r2SCAN+rVV10 run on rhombohedral rubidium yttrium sulfide (RbYS2) (space group R-3m) finished: avg. Bader vol. (Rb) = 27.1 Å^3, avg. Bader vol. (Y) = 14.6 Å^3, avg. Bader vol. (S) = 33.1 Å^3
r2SCAN run on MnAu2 (space group I4/mmm) finished: unscreened plasma energy of the conduction electrons = 6.93 eV, unscreened plasma energy (minimum over polarisation directions) = 6.84 eV, negative of the ratio of the real to the imaginary part of the permittivity at 633 nm = 0.18, solar energy absorption of an opaque layer = 37 %, light transmittance τv of a 10 nm layer = 38 %, spectral width of the hyperbolic regime = 0.00 eV
r2SCAN run on monoclinic KCeP2S6 (space group P21/c) finished: theoretical smallest direct band-gap energy Eg,dir = 0.98 eV
r2SCAN+SOC run on ZnIr2Te4 (space group I41/amd), In substituting for Zn, 1 in 4 (remark: doubtful: it includes the strain energy of another functional's geometry) finished: substitutional energy = 0.70 eV
PBEsol + SOC run on Ir2B3 (space group P63/mmc) finished: plasma frequency = 4.0 eV, ⟨v_F²⟩^(1/2) = 0.54 ×10⁶ m/s, N(EF) for both spins = 0.22 per eV per atom, total e–ph coupling constant = 0.66, electron-phonon coupling parameter for transport = 0.80, phonon energy at which the cumulative transport electron-phonon coupling reaches half its total = 11 meV
r2SCAN+rVV10 with HSE06 band edges run on orthorhombic Co2Si(001)/rhombohedral ZnPtF6(01-12) (remark: this method failed a lab check: a barrier's change between two metals on one substrate) finished: electron barrier height = 1.23 eV, hole barrier height = 3.03 eV
HSE06 + SOC run on monoclinic ordered MgSnAs1.5P0.5 (space group C2), n-type conduction finished: thermoelectric power (TEP) at 900 K with doping of 1e+18 per cubic centimetre = -386 μV/K, thermoelectric power (TEP) at 900 K with doping of 1e+19 per cubic centimetre = -208 μV/K, thermoelectric power (TEP) at 900 K with doping of 1e+20 per cubic centimetre = -137 μV/K
r2SCAN+rVV10 run on MgZnSe2 (space group P-4m2) finished: specific heat c at T = 300 K = 0.377 J g⁻¹ K⁻¹
PBEsol run on rhombohedral ordered Hg0.2Zn0.8S0.2Te0.8 (space group R3m), +1% uniaxial strain along [1-100], other dimensions held finished: theoretical band gap Eg = 0.00 eV
r2SCAN+rVV10 run on I-42d AgGaSe2(110) on I-42d MgSiAs2(110) finished: work of separation per unit interface area = 1.34 J/m2, shortest interatomic distance across the interface = 2.34 angstrom, interfacial dipole step Δ_dip = 0.21 eV
r2SCAN run on tetragonal Y3ScRu4 intermetallic (space group P4/mmm) finished: optical absorption per unit volume of a small spherical particle in water between 400 and 700 nm = 18 μm²/μm³, optical absorption per unit volume of a small spherical particle in water between 700 and 1350 nm = 8.7 μm²/μm³
r2SCAN+rVV10 run on a-Ta22.3Ba11O66.7 (remark: a learned potential made the glass) finished: phonon heat capacity Cv(500 K) in the harmonic approximation = 0.337 J g⁻¹ K⁻¹, phonon heat capacity Cv(600 K) in the harmonic approximation = 0.348 J g⁻¹ K⁻¹
r2SCAN run on tetragonal barium strontium indium nitride (Ba2Sr2In2N) (space group I41/amd) finished: DOS at EF = 0.63 per eV per atom
HSE06 run on orthorhombic calcium tin nitride (CaSnN2) (space group Pna21) finished: theoretical band gap Eg = 2.53 eV [lab value: CaSnN2 (R-3m): band gap = 2.3 eV (UV-vis diffuse reflectance)]
HSE06 run on monoclinic Pd(BF4)F (space group C2/c) finished: theoretical smallest direct band-gap energy Eg,dir = 3.15 eV, theoretical band gap in the presence of spin-orbit coupling = 3.08 eV
PET-MAD-S 1.6 (machine-learned potential) run on rhombohedral Pb3SnSe2Te2 (space group R3m), neutral Sn antisite on the Se site (next to 6 Pb), 32-atom cell, from the pure elements finished: ΔEf = 2.30 eV